Calculated properties

compound; space group; system; theory; remark; result; experimental value
Mg6AlO8; Fm-3m; -; r2SCAN meta-GGA; -; "average Bader volume of Mg 4.5 Å3; average Bader volume of Al 3.1 Å3; average Bader volume of O 14.5 Å3"; -
Sr3Sc4O9; R3; conduction electrons; r²SCAN with spin–orbit coupling; -; "Seebeck coefficient at 600 K and a carrier concentration of 1e+18 cm⁻³ -748 uV/K; Seebeck coefficient at 600 K and a carrier concentration of 1e+19 cm⁻³ -550 uV/K; Seebeck coefficient at 600 K and a carrier concentration of 1e+20 cm⁻³ -353 uV/K; Seebeck coefficient at 600 K and a carrier concentration of 1e+21 cm⁻³ -161 uV/K"; -
CdGaIO6; P-31c; -; HSE06 hybrid DFT; -; calculated Eg 3.4 eV; -
La2HfN2S2; I4/mmm; -; r2SCAN meta-GGA; -; electronic band gap at the r2SCAN level without SOC 1.16 eV; -
Mg3RuO6; R3; -; r2SCAN meta-GGA; -; calculated Eg 0.0 eV; -
GaAl2BAs4; R3m; -; HSE12; -; calculated Eg 1.1 eV; -
LiBaSbSe3; Pbam; -; r²SCAN+rVV10; -; "hull distance 0.0 meV atom⁻¹; cohesive energy (E_coh) 3.77 eV atom⁻¹; crystallographic density Dx 4.75 g cm⁻³; formation energy with SOC -1.311 eV atom⁻¹"; -
Pd20Au3Ge6; Fm-3m; -; r2SCAN meta-GGA; -; "shear modulus 25 GPa; Young's modulus of elasticity 70 GPa"; -
Ca(N3)2; Fddd; wavelength: 589; HSE06 with independent particles; -; "absorption coefficient α at λ = 589 nm from the HSE06 band structure 0 per μm; electronic contribution to the relative permittivity from HSE06 bands at the independent-particle level 3.49; Abbe value based on the HSE06 electronic structure 26.2"; -
FePt(100)/Y2Si2O7(110) stack; -; -; r²SCAN+rVV10; -; "minimum atom–atom distance between film and substrate 2.01 angstrom; interfacial dipole 1.13 eV"; -
MnPt4; C2/m; -; r2SCAN meta-GGA; -; "electron occupation of the 3d subshell per manganese atom 5.5; occupied Mn 3d band center relative to the Fermi level -2.89 eV; electron occupation of the 5d subshell per platinum atom 9.0; occupied Pt 5d band center relative to the Fermi level -3.42 eV"; -
beta-VTeO4; P21/c; -; HSE06 hybrid DFT; the magnetic order is undecided; magnetic moment 0.2 μB per atom; -
CaAl2Te4; P4/nbm; at 300 K; r²SCAN+rVV10; -; "median phonon group velocity (heat-carrying modes, minimum-κ direction) 1.4 km/s; τ_median of heat carriers along the axis of smallest κ 10 ps"; -
Sb1.25Y0.75S3; Pnma; random alloy; r²SCAN+rVV10; -; volume 23 Å^3/atom; -
a-In0.7Ge0.3O1.65; -; -; r²SCAN+rVV10; a learned potential made the glass; mass density ρm 6.25 g cm⁻³; -
3C-SiC; -; -; r²SCAN, Reuss's bound at 300 K; -; Reuss bulk modulus KR at 300 K (r2SCAN) 221.0 GPa; bulk modulus 221 GPa (zinc-blende (B3, 3C), powder, 300 K, in situ synchrotron XRD)
AgGaCr2O8·2H2O; P-1; -; r2SCAN meta-GGA; -; "electric field gradient Vzz at Cr -0.86 ×10²¹ V/m²; Cr quadrupolar asymmetry parameter ηQ 0.76; magnitude of e²qQ/h at the Cr site 3.12 MHz; max. NQR freq. (Cr) 1.70 MHz"; -
CoRh6Pt5; Immm; -; r2SCAN meta-GGA; -; "DOS at the Fermi level (SOC included) 1.16 per eV per atom; cohesive energy including spin-orbit coupling 5.20 eV atom⁻¹"; -
FeCuC5N6O; I4mm; (001) in-plane biaxial strain of +1.2%; HSE06 hybrid DFT; -; magnetic moment 0.1 μB per atom; -
La2Co5Zn5; Pmmm; -; r2SCAN meta-GGA; -; magnetic moment 0.0 μB per atom; -
Ba8IrPd3; C222; -; r2SCAN meta-GGA; -; "stiffness matrix element C44 7.6 GPa; stiffness matrix element C55 8.1 GPa; stiffness matrix element C66 7.3 GPa"; -
CaTc(BO3)2; R-3; -; HSE06 hybrid DFT; -; calculated smallest direct band-gap energy Eg,dir 3.61 eV; -
gaspéite (NiCO3); -; -; DFT-LDA; -; formation energy -1.4 eV atom⁻¹; formation enthalpy -680 kJ/mol (298 K)
Ca2Rh3In; P6_3/mmc; spin-orbit: if heavy; r2SCAN meta-GGA; -; "Allen-Dynes logarithmic average frequency ωln (r2SCAN, any SOC correction included) 12.1 meV; London magnetic penetration depth of the defect-free crystal (r2SCAN plus any SOC correction) 73 nm; clean-limit coherence length (r2SCAN, with any SOC correction) 2020 nm; λep⟨(ħω)²⟩ in r²SCAN, including any correction for spin–orbit coupling 75 meV²; thermodynamic critical field Hc at 0 K 2 mT"; -
Pd5Pt4Au; P4/mmm; -; r2SCAN meta-GGA; -; "average Bader volume of Pd 14.1 Å3; average Bader volume of Pt 16.3 Å3; average Bader volume of Au 17.0 Å3"; -
Zr4Co3Cu; Pmm2; -; r2SCAN meta-GGA; -; g(EF) 0.79 per eV per atom; -
Zn2AuSbO6; Pmna; -; r²SCAN+rVV10; -; volume 12 Å^3/atom; -
ML TiS3/Re(0001) interface; -; -; r²SCAN+rVV10; the sheet didn't stay whole; "energy per unit area to separate the interface into unrelaxed slabs 3.955 J/m^2; vertical separation dz at the interface 2.119 angstrom; contact work function 5.010 eV; vacuum level (VL) shift due to the added sheet -0.140 eV"; -
ordered In0.2Al0.8P0.2As0.8; R3m; under uniaxial strain of -0.75% in the [0001] direction; r2SCAN meta-GGA; without LO-TO splitting; maximum zone-center phonon frequency (no LO-TO splitting) 441 cm^-1; -
TlNbOBr4; C2; at 300 K; r²SCAN+rVV10; -; "cubic anharmonic force as a percentage of the harmonic force at classical thermal displacements 19; % of heat-carrying phonon scattering from 4ph processes 24; percentage of κ_lat carried by phonon coherences 9"; -
MnTaO4; C2/m; for T = 300 K; r²SCAN+U; -; "phononic part of the thermal conductivity for heat flow along the crystallographic a axis 4.8 W/m-K; lattice thermal conductivity along the b axis 9.9 W/m-K; lattice thermal conductivity along [001] 7.4 W/m-K"; -
Pd3Pt2Au3; Immm; -; r2SCAN meta-GGA; -; "color coordinate L* 84; color coordinate a* 1; b* value 5; CIELAB chroma 5"; -